Simulation summary

compound & space group & system & method & remark & result & expt. \\
\hline
SrCrO4 & P21/c & - & r²SCAN & without LO-TO splitting & highest optical phonon frequency at Γ 973 cm-1 & highest zone-centre phonon 970 cm⁻¹ (single crystal, Raman spectroscopy) \\
CaGe$_2$O$_5$ & P$\bar{1}$ & - & r²SCAN & - & static dielectric constant ε$_0$ 11.3 & CaGe2O5 (phase not stated): static permittivity 10.9 (ceramic, at 10 GHz) \\
melt-quenched amorphous La$_2$Si$_2$O$_7$ & - & O vacancy (V$_\text{O}$) & HSE & this method missed its lab check; a learned potential made the glass; only 2 of 6 sites gave a value & standard deviation of the vertical -1 → -2 trap level above the valence band edge, taken over sites 0.05 eV & - \\
Al$_2$Cr$_3$V & P4mm & - & r²SCAN & - & intraband plasma frequency 3.10 eV; rms Fermi velocity ⟨v_F²⟩^(1/2) 3.32 ×10⁵ m/s; ρλ 18.2 ×10⁻¹⁶ Ω m²; ω$_p$,min 1.44 eV; maximum Drude plasma frequency 3.66 eV; best-axis ρλ 13.1 ×10⁻¹⁶ Ω m² & - \\
NiPd$_2$VGe$_2$(001) & P$\bar{4}$m2 & 6.6 Å thick layer & GGA-PBEsol & - & average nearest-neighbor distance ⟨d$_{NN}$⟩ 2.534 Å; slab thickness between the outermost nuclei 4.154 Å; shortest interatomic distance d$_{min}$ 2.526 Å & - \\
melt-quenched amorphous IZO (In:Zn = 78:22) & - & - & r²SCAN & a learned potential made the glass & ε(0) 15.637 & - \\
ZnNa$_2$Ge$_2$Se$_6$ & I4/mcm & - & r2SCAN+rVV10 & - & atomic volume 25.5 Å^3/atom & volume 25.62 Å³/atom (293 K, diffraction) \\
CoMo$_5$ & C2/m & - & HSE & - & DOS within ~0.2 eV of E$_F$ 0.612 states/eV per atom & - \\
SbOF3 & P42/mnm & - & r2SCAN+rVV10 & - & occupation n_5s per Sb atom 0.6; VBM-referenced center of mass of the occupied Sb 5s partial DOS -8.25 eV; occupation n_5p per Sb atom 0.9; VBM-referenced center of mass of the occupied Sb 5p partial DOS -4.68 eV; occupation n_2p per O atom 5.1; VBM-referenced center of mass of the occupied O 2p partial DOS -1.47 eV & - \\
C$_{11}$H$_{18}$O$_4$ & P$\bar{1}$ & - & r2SCAN+rVV10 & - & conduction-band effective mass at 11° to the b direction 3.4 m0; m$_e$* (4° from [100]) 19 m0 & - \\
Al$_3$CuGd & I4mm & - & r²SCAN & - & nearest-neighbour bond length d(Cu–Al) 2.34 Å; nearest-neighbour bond length d(Gd–Al) 3.09 Å & - \\
CsBiNb2O7 & Pmc21 & - & r²SCAN & without LO-TO splitting & highest optical phonon frequency at Γ 945 cm-1 & - \\
Ag4Ga3Al & C2/m & - & r²SCAN & - & absorptive part of the interband relative permittivity at 0.5 eV 85; absorptive part of the interband relative permittivity at 0.75 eV 57; absorptive part of the interband relative permittivity at 1 eV 48; absorptive part of the interband relative permittivity at 1.25 eV 42; absorptive part of the interband relative permittivity at 1.5 eV 28; absorptive part of the interband relative permittivity at 2 eV 21 & - \\
Cu$_2$BaO$_4$ & I4$_1$/a & - & r²SCAN & - & root-mean-square displacement of Ba along one axis at 298 K 0.091 Å; root-mean-square displacement of Cu along one axis at 298 K 0.076 Å; root-mean-square displacement of O along one axis at 298 K 0.096 Å & - \\
In$_2$GaAs$_2$Bi & Cm & - & r²SCAN & - & calculated energy gap 0.00 eV & - \\
Cu$_2$CaO$_2$ & I4$_1$/amd & element: Ca & PBEsol, harmonic & - & softest optical mode frequency at q = 0 in GGA-PBEsol (negative if unstable) 49 cm-1; highest zone-centre vibrational frequency in PBEsol neglecting LO–TO splitting 629 cm-1; lowest phonon frequency at cell-doubling q-points (PBEsol, negative if imaginary) -76 cm-1; largest imaginary phonon frequency from PBEsol (shown as negative, 0 if none) -76 cm-1; maximum lattice vibrational frequency at the PBEsol level 680 cm-1 & - \\
AlGa$_3$InP$_5$ & R3m & - & rev-vdW-DF2 & doubtful: it includes the strain energy of another functional's geometry & formation energy from the elements -0.39 eV atom⁻¹ & - \\
Ti$_3$PbO$_7$ & P2$_1$/m & Ti on the Pb site (Ti$_\text{Pb}$) & DD-RSH-CAM & further charges may be stable & (2+/1+) defect level above the top of the valence band 2.36 eV & - \\
Cs2P & P-1 & - & r2SCAN+rVV10 & - & d$_{NN}$(P–P) 2.19 Å; nearest-neighbour bond length d(Cs–P) 3.46 Å & - \\
Cs$_2$Te & Pnma & mobile electrons & r2SCAN + spin-orbit coupling & - & thermopower at 600 K for a doping level of 1e+18 cm⁻³ -439 μV K⁻¹; thermopower at 600 K for a doping level of 1e+19 cm⁻³ -246 μV K⁻¹; thermopower at 600 K for a doping level of 1e+20 cm⁻³ -100 μV K⁻¹ & - \\
CaMgS2 & R-3m & - & r²SCAN & - & slope of E$_g$ versus pressure -36.1 meV/GPa; calculated band gap volume deformation potential 2.51 eV; calculated a$_V$ (lowest direct gap) 0.76 eV; bulk modulus (K) 69.6 GPa & - \\
Mn$_4$Be$_3$Si$_3$O$_{12}$S & P$\bar{4}$3n & - & revPBE+D3 & D3 may have made this false & spin contribution to the Mn magnetic moment 3.92 μB & - \\
C$_{18}$H$_{14}$FNO$_4$ & P2$_1$ & - & HSE & - & calculated lowest direct bandgap 4.06 eV; calculated band gap in the presence of spin-orbit coupling 4.06 eV & - \\
ZrHfP$_2$S$_2$ & Imm2 & - & r²SCAN & - & average volume of hafnium atoms by Bader partitioning 12.2 Å3; average volume of zirconium atoms by Bader partitioning 12.4 Å3; average volume of phosphorus atoms by Bader partitioning 20.5 Å3; average volume of sulfur atoms by Bader partitioning 20.9 Å3 & - \\